Q: What does DFT (r2SCAN) give for β-barium fluorozirconate?
A: The average volume per atom is 15 Å³/atom.
In experiments on it, the volume is 15.02 Å³/atom (293 K, diffraction).

Q: What does DFT (r2SCAN) give for orthorhombic La2CuAlO6 (Pmna, no. 53)?
A: The average volume per atom is 11 Å³/atom.

Task: estimate the PET-OMAD-S (machine-learned potential) result for rhombohedral copper aluminium ditelluride (R3m, no. 160) (+4.5% axial strain in the [1-100] direction).
Answer: average volume per atom 27 Å³/atom

Task: estimate the DFT (r2SCAN) result for V2MnSi6 (C222).
Answer: average volume per atom 12 Å³/atom

Task: estimate the r2SCAN+U result for triclinic V4O5F7 (P1, no. 1).
Answer: average volume per atom 12 Å³/atom

Q: What does PET-MAD-S 1.6 (machine-learned potential) give for YZrPd2 (Amm2)?
A: The average volume per atom is 21 Å³/atom.

Q: What does r2SCAN+U give for tetragonal ZnNi2O4 (I4_1/a, no. 88)?
A: The average volume per atom is 10 Å³/atom.

Task: estimate the DFT (r2SCAN) result for K4Ag3F10 (I4/mmm).
Answer: average volume per atom 17 Å³/atom

Task: estimate the r2SCAN-L result for tetragonal Sc2PdSb3 (P-4m2, no. 115).
Answer: average volume per atom 23 Å³/atom

Q: What does r2SCAN+rVV10 give for triclinic K2GeSe3 (P-1, no. 2)?
A: The average volume per atom is 31 Å³/atom.

Q: What does PET-OMat-S+D3(BJ) (machine-learned potential) give for tetragonal K2LiScBr6 (P4/mbm, no. 127)?
A: The average volume per atom is 29 Å³/atom.

Task: estimate the SCAN result for cubic Li3Tl (Fm-3m, no. 225) (P = 4.5 GPa).
Answer: average volume per atom 16 Å³/atom
In experiments on Li3Tl (Fm-3m) at ambient pressure, the volume is 18.55 Å³/atom (diffraction).

Task: estimate the DFT (r2SCAN) result for monoclinic niobium(IV) oxide (P2_1/c, no. 14).
Answer: average volume per atom 12 Å³/atom
When NbO2 (I41/a) is measured, the volume is 11.59 Å³/atom (diffraction).

Q: What does r2SCAN+rVV10 give for orthorhombic B6S (Pmna, no. 53)?
A: The average volume per atom is 9 Å³/atom.

Task: estimate the DFT-PBEsol result for tetragonal La2PtGe2 (I4_1/amd, no. 141).
Answer: average volume per atom 24 Å³/atom

Q: What does MACE-MPA-0 (machine-learned potential) give for tetragonal AgIn3P2Se2 (P-4m2, no. 115)?
A: The average volume per atom is 28 Å³/atom.

Q: What does DFT (r2SCAN) give for hexagonal TiVMoN3 (P-62c, no. 190)?
A: The average volume per atom is 9 Å³/atom.

Task: estimate the r2SCAN+rVV10 result for monoclinic KOsOCl4 (C2/m, no. 12).
Answer: average volume per atom 22 Å³/atom

Q: What does DFT (r2SCAN) give for monoclinic Sc3Cu4Ga2 (C2/m, no. 12)?
A: The average volume per atom is 16 Å³/atom.

Q: What does vdW-DF3-opt2 give for Sr6Pb12(OH)4S15Br2 (C2/m)?
A: The average volume per atom is 24 Å³/atom.

Task: estimate the DFT (r2SCAN) result for Ca5Mg4Al (P4/mmm).
Answer: average volume per atom 30 Å³/atom

Q: What does PET-OMat-S (machine-learned potential) give for cubic YFe2 (Fd-3m, no. 227)?
A: The average volume per atom is 16 Å³/atom.

Task: estimate the DFT (r2SCAN) result for monoclinic Y4CoRh (C2/c, no. 15).
Answer: average volume per atom 25 Å³/atom

Task: estimate the MS-PBEl result for tetragonal ordered LaHg0.75Zn0.25 (P4/mmm, no. 123) (P = 8 GPa).
Answer: average volume per atom 25 Å³/atom